Calculations on In2 Mg1 Te4 (I$\bar{4}$2m, No. 121) with HSE06 yield a calculated minimum direct band gap of 1.510 eV. With r2SCAN, we obtain for N1 O2 Pa1 Sr1 (I4/mcm, No. 140) a principal EFG component V$_{zz}$ at the Sr site of -6.77 ×10²¹ V/m², a η of the EFG at Sr of 0.00, an absolute value of the nuclear quadrupole coupling constant of strontium of 49.9 MHz, a highest NQR transition frequency for Sr of 8.32 MHz, a principal EFG component V$_{zz}$ at the Pa site of -3.23 ×10²¹ V/m² and a η of the EFG at Pa of 0.00. With r2SCAN+SOC, we obtain for CrB-type YSi a mean density of states in a window of roughly ±0.2 eV centred on E$_F$ of 0.480 states/eV per atom and a Fermi velocity averaged over the Fermi surface of 4.637 10⁵ m/s. With r2SCAN, we obtain for Ca2AuTaO6 (P21/m) a ρ of 7.03 g/cm³, a ΔE vs. competing phases of 66 meV/atom and an E$_{coh}$ of 5.77 eV per atom. Calculations on HoPtSb (F-43m) with r2SCAN yield a static k value of 19.6. Calculations on Hf2 Mg3 N6 Ti1 (C2/m, No. 12) with HSE06 with spin–orbit coupling yield an intrinsic Seebeck coefficient at 900 K of -330 μV K⁻¹. With BEEF-vdW, we obtain for Bi1 Nb1 Zr1 (Fmmm, No. 69) a calculated E$_{gap}$ of 0.00 eV. With r2SCAN+rVV10, we obtain for the (041) surface of Ag8In7RhTe8Se8 (C2) a surface energy of 0.46 J/m^2. When Np1 O2 (Fm-3m) is measured, the volume is 13.37 Å³/atom (diffraction). With r2SCAN+U, we obtain for Np1 O2 (Fm$\bar{3}$m, No. 225) a volume of 13.4 Å^3/atom. Calculations on Ca1 Rh2 Zn3 (P6/mmm, No. 191) with r2SCAN yield a closest Rh–Zn contact distance of 2.52 Å and a closest Ca–Rh contact distance of 3.01 Å. Calculations on ZnSnSe3 (C2221) with r2SCAN+rVV10 yield a net magnetization of 0.00 μ_B/atom. Calculations on B3 Co10 Mn1 (Fm$\bar{3}$m, No. 225) with r2SCAN yield a Drude plasma frequency of 2.22 eV, an RMS Fermi velocity of 1.47 ×10⁵ m/s, a ρ$_{0λ}$ product of 19.5 ×10⁻¹⁶ Ω m² and a charge-current spin polarization P$_j$ of 62 %.